Computed values

crystal & symmetry & system & observed & method & remark & result \\
\hline
InAlTe3 & Cm & sheet, 1 layer & - & PBE+D3(BJ) & - & cleavage energy 0.34 J/m2 \\
CaMgTe₂ & R3̄m, rhombohedral & - & - & DD-r2SCANH with spin-orbit coupling & - & excess of the least direct gap over the band gap by DD-r2SCANH 0.96 eV \\
BLiO₄Si & I4̄, tetragonal & - & - & DFT-PBEsol & - & energy of formation -2.68 eV/atom \\
H₂NiO₄Sn & Pc, monoclinic & - & - & DFT-HSE06 & - & calculated least direct gap 3.73 eV \\
MgGeN2 & R-3m & +1% biaxial strain in the (0001) plane & - & MACE-MPA-0+D3(BJ) (machine-learned potential) & - & lowest optical phonon at the zone centre (negative if imaginary) 188.9 cm⁻¹ \\
CaCsSb & P4/nmm, tetragonal & - & - & r2SCAN+rVV10 & - & energy of formation -1.03 eV/atom \\
CoMn3O4 & Cmmm & - & - & r2SCAN+U & - & density 5.62 g/cm³; energy above competing phases 26 meV/atom \\
ordered TiGe₀.₅Si₁.₅ & P2/c, monoclinic & niobium incorporated on the titanium sublattice (NbTi) (14-fold site), 25% Nb substitution & - & revPBE & - & density of states within about 0.4 eV of the Fermi level 0.300 states/eV per atom \\
CoAs & Pnma & - & - & r2SCAN+rVV10 & - & density of states within about 0.4 eV of the Fermi level 0.440 states/eV per atom; largest spin moment on one atom 0.372 μB \\
La₃NaSe₅ & P6₃/mcm, hexagonal & - & - & DFT-r2SCAN & - & energy of formation -2.13 eV/atom \\
LiI & P63mc & - & LiI (P63mc): optical gap = 6.12 eV (film, exciton spectrum) & GW (G0W0@PBE) & - & calculated band gap 6.29 eV \\
Al₃MnZr₂ & P6₃/mmc, hexagonal & - & - & DFT-r2SCAN & - & net moment 0.00 μB/atom \\
N₂Ti₃Zn & P6₃/mmc, hexagonal & - & - & DFT-r2SCAN & - & net moment 0.00 μB/atom \\
Ga3P2Sb & I-4m2 & - & - & r2SCAN+D3(BJ) & - & volume 22.7 Å³/atom \\
Sc4Cu3Au & Im-3m & - & - & PET-MAD-S 1.6 (machine-learned potential) & - & volume 17.8 Å³/atom \\
K4CaSb2 & P-4m2 & - & - & DFT-PBE & - & density 2.75 g/cm³; energy above competing phases 178 meV/atom; cohesive energy 1.95 eV/atom \\
cubic tantalum carbide & - & - & - & DFT (LDA) & without LO-TO splitting & top optical phonon 568 cm-1 \\
ZnAl2Te4 & Pc & - & - & DFT-r2SCAN & - & net moment 0.00 μB/atom \\
AuS₄V₂ & Imm2, orthorhombic & - & - & DFT-r2SCAN & - & density 5.23 g/cm³; energy above competing phases 27 meV/atom; cohesive energy 4.41 eV/atom \\
KCaBi & Pnma & - & - & DFT-r2SCAN & - & density 4.20 g/cm³; energy above competing phases -64 meV/atom; cohesive energy 2.62 eV/atom \\
Cs₂F₆GaTl & Fm3̄m, cubic & - & - & DFT-r2SCAN & - & static permittivity 10.8 \\
B₂Hf₂In & P6₃/mmc, hexagonal & - & - & r2SCAN+rVV10 & - & density 11.21 g/cm³; energy above competing phases -32 meV/atom; cohesive energy 6.53 eV/atom; states at Fermi level 0.24 per eV per atom \\
AlGaN₃Sc & P3m1, trigonal & - & - & DFT-PBEsol & - & lowest optical phonon at the zone centre (negative if imaginary) 134.7 cm⁻¹; mean electronic relative permittivity 8.001; mean linear thermal expansion coefficient at 300 K 9.053 10⁻⁶/K; thermal expansion coefficient across the c axis at 300 K 8.824 10⁻⁶/K; thermal expansion coefficient along the c axis at 300 K 9.512 10⁻⁶/K; mean Grüneisen parameter at 300 K 1.962 \\
Cu₂NaS₂ & P3̄m1, trigonal & - & - & DFT-r2SCAN & - & spin polarisation of the current, negative for the minority spin 0.0 % \\